Calculated properties

Compound & Space group & observed & Method & Coefficient of linear expansion at 300 K averaged over the three principal axes [10⁻⁶/K] & Heat-capacity-weighted average of the mode Grüneisen parameters at 300 K & C$_{p}$ at 300 K [J/(mol K)] & Absolute entropy at 298.15 K [J/(mol K)] \\
\hline
MgHf$_{2}$B$_{6}$ & R$\bar{3}$m, #166 & - & PET-OMAD-S (machine-learned potential) & 6.698 & 1.461 & 148.86 & 123.75 \\
rocksalt NbC & - & linear thermal expansion coefficient = 7.205 10⁻⁶/K (polycrystal, 100% dense, 296 to 1273 K, optical telescope dilatometry), heat capacity = 36.23 J/(mol K) (single crystal, 298 K), standard entropy = 35.4 J/(mol K) (298 K) & DFT (PBEsol) & 5.391 & 1.859 & 37.36 & 34.08 \\
Rh & Fm-3m & linear thermal expansion coefficient = 8.5 10⁻⁶/K (electrodeposit), Grüneisen parameter = 2.32 (298 K, thermal expansion), heat capacity = 25.5 J/(mol K) (293 K, listed as c_v), standard entropy = 7.53 cal/(mol K) (fcc) & PET-OMAD-S (machine-learned potential) & 8.266 & 2.366 & 23.80 & 29.80 \\
rocksalt SnAs & Fm$\bar{3}$m, #225 & - & PET-OMAD-S (machine-learned potential) & 18.59 & 2.221 & 50.58 & 86.52 \\
L12 ZnPt$_{3}$ & - & - & DFT (PBEsol) & 9.739 & 2.570 & 100.80 & 158.36 \\
Pb$_{3}$Ca & Pm$\bar{3}$m, #221 & - & PET-OMAD-S (machine-learned potential) & 23.86 & 2.045 & 102.76 & 211.96 \\
rocksalt ScS & - & - & PET-OMAD-S (machine-learned potential) & 10.57 & 1.539 & 45.02 & 49.60 \\
CdCaO$_{2}$ & P4/mmm, #123 & - & DFT (PBEsol) & 12.50 & 1.774 & 88.44 & 97.52 \\